Compound	Space group	System	observed	Method	Volume [Å³ per atom]
RbHgO3C3N3	Pnma, #62	-	-	DFT-r2SCAN	17.5
ICl	P21/c	-	volume = 35.72 Å³/atom (diffraction)	DFT-r2SCAN	37.3
GaRhRuY2	Imm2, #44	-	-	DFT-r2SCAN	19.9
zinc-blende HgSe	F-43m	-	volume = 28.07 Å³/atom (diffraction)	r2SCAN+rVV10	29.0
Sr3BaS4	P4/mmm, #123	pressurized to 2 GPa	-	DFT-HSE06	27.9
PdNiCo6	Pm, #6	-	-	DFT-r2SCAN	11.3
Ga4AuAgPt2	Pm, #6	biaxially strained by -1% in the (010) plane	-	DFT-r2SCAN	16.7
La4SeS3F4	Fmm2, #42	-	-	DFT-r2SCAN	20.3
InGa3As4	Pmm2	-	-	DFT-r2SCAN	24.1
PtMo4Ta5	P4/mmm, #123	-	-	DFT-r2SCAN	16.7
TbO2H2Br	P2_1/m, #11	-	-	r2SCAN+rVV10	12.5
Ti2HfC2	P3m1, #156	pressurized to 10 GPa	-	DFT-r2SCAN	12.6
BeLiFrF4	P2_1/c, #14	-	-	DFT-r2SCAN	16.0
Be13Mg	Fm-3c, #226	-	-	DFT-r2SCAN	9.2
SrZnHf2N4	Cmcm	-	-	DFT-r2SCAN	13.0
CaZnSiTe4	I-4	-	-	DFT-PBEsol	32.1